Hg3ZnSe2Te2 [R3m]; Stillinger-Weber (force field); volume 29.2 A^3/atom
CoInTeO6 [P312]; hybrid DFT (HSE06); ε_∞ 4.39; index of refraction 2.10; optical birefringence 0.213; below-gap reflectance 0.125; electronic polarisability 12.6 Å³ per formula unit
Rb5SiO4(OH) [C2/m], electrons; r2SCAN + SOC; S (900 K, doping 1e+18 cm⁻³) -538 uV/K; S (900 K, doping 1e+19 cm⁻³) -341 uV/K; S (900 K, doping 1e+20 cm⁻³) -157 uV/K
C4H7N3O5S [Cc]; r2SCAN+rVV10 shifted to the HSE06 gap; absorption threshold for vertical transitions at α = 1 μm⁻¹ 4.82 eV; computed absorption threshold measured from the band-gap energy 0.02 eV; absorption threshold for vertical transitions at α = 10 μm⁻¹ 4.82 eV; absorption coefficient at 589 nm from direct transitions 0.00 per μm; maximum theoretical PV efficiency for a 0.5-micrometer-thick absorber (direct absorption only) 0.0 %
InAs/Al0.375Ga0.625As0.125Sb0.875 heterojunction (substrate: InP(001)); HSE06 + SOC; conduction band discontinuity ΔE_c (positive if higher in Al0.375Ga0.625As0.125Sb0.875) 1.13 eV; valence band discontinuity ΔE_v (positive if higher in InAs) -0.469 eV; computed band gap E_g of InAs 0.319 eV; computed band gap E_g of Al0.375Ga0.625As0.125Sb0.875 0.982 eV
Ca2NiIr3 [R-3m]; DFT (r2SCAN); V_zz at the Ca nucleus -0.78 ×10²¹ V/m²; EFG asymmetry (Ca) 0.00; magnitude of the Ca quadrupole coupling constant 0.772 MHz; Ca NQR frequency ν_NQR (highest line) 0.165 MHz
zincospiroffite (Zn2Te3O8); PBE0; volume 15.1 A^3/atom; vs experiment: volume 14.82 Å³/atom (diffraction)
CuCo2Se3 [C2/m]; r2SCAN+rVV10 (remark: the magnetic order is undecided); magnetization M 0.24 Bohr magnetons per atom
SrRhC2 [Amm2]; DFT (r2SCAN); ΔE_f -0.16 eV/atom
Rb2LiPuCl6 [Fm-3m]; r2SCAN+U; average Bader volume per Rb atom 30.6 Å³; average Bader volume per Li atom 3.6 Å³; average Bader volume per Pu atom 19.8 Å³; average Bader volume per Cl atom 34.1 Å³
Pt12CuZn3 [P4/mmm]; DFT (r2SCAN); bare Drude plasma energy 5.54 eV; minimum principal-axis bare plasma energy ħω_p,min 5.39 eV; localised surface plasmon Q factor (−ε_1/ε_2) for 633 nm light 0.59; absorptance averaged over the solar spectrum in the opaque limit 28 %; luminous transmittance of a 10 nm thick film 20 %; spectral width of the indefinite-permittivity range 0.00 eV
InUS4 [P2/m]; r2SCAN+rVV10 shifted to the HSE06 gap; RI (long-wavelength limit) 2.56; ε_∞ 6.53; n at 589 nm 2.75; long-wavelength birefringence 0.294; birefringence at a wavelength of 589 nm 0.366; absorption threshold for vertical transitions at α = 1 μm⁻¹ 2.84 eV
chromium antimonate [I4_1md]; r2SCAN+U; basal-plane hole effective mass 2.7 m_0; hole effective mass along the c axis 4.2 m_0
wurtzite gallium(III) nitride, F_N-Ge_Ga associate; hybrid DFT (HSE06); complex binding energy for Fermi energy at the valence band edge (positive means attraction) -1.49 eV; complex binding energy for Fermi energy at mid-gap (positive means attraction) -1.21 eV; complex binding energy for Fermi energy at the conduction band edge (positive means attraction) 0.96 eV; complex binding energy for neutral pair from neutral constituents (positive means attraction) 0.96 eV
IrCuGe4 [I4/mcm]; DFT (r2SCAN); computed band gap including spin-orbit coupling 0.00 eV
Zr2PdAu [P4/mmm]; DFT (r2SCAN); interband ε_2 at 0.5 eV 61; interband ε_2 at 0.75 eV 48; interband ε_2 at 1 eV 35; interband ε_2 at 1.25 eV 21; interband ε_2 at 1.5 eV 16; interband ε_2 at 2 eV 8.0